Calculated properties

rhombohedral TbAl3(BO3)4 (R32, no. 155) | r²SCAN | high-frequency dielectric constant 3.09 | phonon contribution to the static permittivity 7.31 | index of refraction (n) 1.76 | birefringence Δn 0.073 | reflectivity below the band gap 0.076 | electronic polarisability 17.7 Å³ per formula unit
trigonal Bi2Sn2Te5 (P-3m1, no. 164) | r²SCAN and r²SCAN+rVV10 | high-frequency dielectric constant 33.2 | phonon contribution to the static permittivity 169 | index of refraction (n) 5.76 | birefringence Δn 0.970 | reflectivity below the band gap 0.496 | electronic polarisability 65.9 Å³ per formula unit
monoclinic BaMnV2O8 (C2/m, no. 12) | r²SCAN+U and HSE06 | high-frequency dielectric constant 4.23 | phonon contribution to the static permittivity 7.83 | index of refraction (n) 2.06 | birefringence Δn 0.191 | reflectivity below the band gap 0.119 | electronic polarisability 21.6 Å³ per formula unit
orthorhombic PN2H (P212121, no. 19) | HSE | high-frequency dielectric constant 3.44 | index of refraction (n) 1.85 | birefringence Δn 0.106 | reflectivity below the band gap 0.090 | electronic polarisability 4.15 Å³ per formula unit
monoclinic Y2O2(SO4) (C2/c, no. 15) | HSE | high-frequency dielectric constant 3.37 | index of refraction (n) 1.84 | birefringence Δn 0.073 | reflectivity below the band gap 0.087 | electronic polarisability 11.2 Å³ per formula unit
monoclinic La2MoO6 (P21/c, no. 14) | r²SCAN | high-frequency dielectric constant 4.59 | phonon contribution to the static permittivity 22.2 | index of refraction (n) 2.14 | birefringence Δn 0.087 | reflectivity below the band gap 0.132 | electronic polarisability 17.6 Å³ per formula unit
monoclinic NaBaScSi2O7 (P21/m, no. 11) | HSE | high-frequency dielectric constant 2.92 | index of refraction (n) 1.71 | birefringence Δn 0.033 | reflectivity below the band gap 0.069 | electronic polarisability 15.0 Å³ per formula unit
Hg2Nb2O7 pyrochlore | r²SCAN (remark: has imaginary modes) | high-frequency dielectric constant 6.90 | index of refraction (n) 2.63 | birefringence Δn 0.000 | reflectivity below the band gap 0.201 | electronic polarisability 22.8 Å³ per formula unit | wavenumber of the highest-lying longitudinal polar phonon 700 1/cm
α-SnTe | HSE | high-frequency dielectric constant 38.8 | index of refraction (n) 6.23 | birefringence Δn 0.158 | reflectivity below the band gap 0.523 | electronic polarisability 14.1 Å³ per formula unit [measured: SnTe (Fm-3m): electronic permittivity 45, refractive index 6.5]
Ba2Cu2FeF12 (P-1) | PBEsol+U | high-frequency dielectric constant 3.18 | phonon contribution to the static permittivity 8.71 | index of refraction (n) 1.78 | birefringence Δn 0.095 | reflectivity below the band gap 0.079 | electronic polarisability 22.9 Å³ per formula unit
orthorhombic K2LiAlP2 (Ibam, no. 72) | r²SCAN | high-frequency dielectric constant 5.31 | phonon contribution to the static permittivity 4.35 | index of refraction (n) 2.30 | birefringence Δn 0.280 | reflectivity below the band gap 0.156 | electronic polarisability 19.4 Å³ per formula unit
trigonal Mg2Al2Te2S3 (P-3m1, no. 164) | HSE | high-frequency dielectric constant 5.59 | index of refraction (n) 2.36 | birefringence Δn 0.150 | reflectivity below the band gap 0.164 | electronic polarisability 31.2 Å³ per formula unit
Mg3PdO2(BO3)2 (C2/m) | r²SCAN | high-frequency dielectric constant 4.61 | phonon contribution to the static permittivity 4.49 | index of refraction (n) 2.15 | birefringence Δn 0.352 | reflectivity below the band gap 0.133 | electronic polarisability 17.6 Å³ per formula unit
NbBO4 (I41/amd) | r²SCAN | high-frequency dielectric constant 5.47 | phonon contribution to the static permittivity 11.3 | index of refraction (n) 2.34 | birefringence Δn 0.013 | reflectivity below the band gap 0.161 | electronic polarisability 7.61 Å³ per formula unit
ZrF4 (P21/c) | r²SCAN | high-frequency dielectric constant 2.71 | phonon contribution to the static permittivity 7.57 | index of refraction (n) 1.65 | birefringence Δn 0.036 | reflectivity below the band gap 0.060 | electronic polarisability 5.21 Å³ per formula unit [measured: ZrF4 (monoclinic, C2/c): refractive index 1.59 (at 589 nm, single value)]
three-layer Aurivillius La2Bi2Ti3O12 | HSE | high-frequency dielectric constant 5.36 | min ω_opt(Γ) -49 1/cm | highest Γ-point phonon frequency including LO–TO splitting 871 1/cm
monoclinic Sr2Hf3S8 (C2/m, no. 12) | HSE | high-frequency dielectric constant 5.37 | index of refraction (n) 2.32 | birefringence Δn 0.274 | reflectivity below the band gap 0.158 | electronic polarisability 46.4 Å³ per formula unit
Cu5O2(PO4)2 (P-1) | HSE06, on the structure from r²SCAN+U | high-frequency dielectric constant 3.51
BiI3-type FeCl3 | r²SCAN+U+rVV10 and HSE06 | high-frequency dielectric constant 4.04 | phonon contribution to the static permittivity 4.27 | index of refraction (n) 2.01 | birefringence Δn 0.277 | reflectivity below the band gap 0.113 | electronic polarisability 11.1 Å³ per formula unit
Li3FeF6 (Pna21) | HSE | high-frequency dielectric constant 2.16 | index of refraction (n) 1.47 | birefringence Δn 0.034 | reflectivity below the band gap 0.036 | electronic polarisability 6.70 Å³ per formula unit
tetragonal MgTaVO6 (P42nm, no. 102) | r²SCAN (remark: has imaginary modes) | high-frequency dielectric constant 6.87 | index of refraction (n) 2.62 | birefringence Δn 0.041 | reflectivity below the band gap 0.201 | electronic polarisability 15.1 Å³ per formula unit | wavenumber of the highest-lying longitudinal polar phonon 860 1/cm
orthorhombic CaB2C6 (Fmm2, no. 42) | HSE | high-frequency dielectric constant 8.87 | index of refraction (n) 2.98 | birefringence Δn 1.675 | reflectivity below the band gap 0.247 | electronic polarisability 17.7 Å³ per formula unit
CrXeF6 (P21/c) | HSE | high-frequency dielectric constant 2.45 | index of refraction (n) 1.57 | birefringence Δn 0.210 | reflectivity below the band gap 0.049 | electronic polarisability 10.2 Å³ per formula unit
monoclinic Bi2MnSe4 (C2/m, no. 12) | r²SCAN+rVV10 and HSE06 | high-frequency dielectric constant 12.3 | index of refraction (n) 3.50 | birefringence Δn 0.384 | reflectivity below the band gap 0.309 | electronic polarisability 34.8 Å³ per formula unit | wavenumber of the highest-lying longitudinal polar phonon 228 1/cm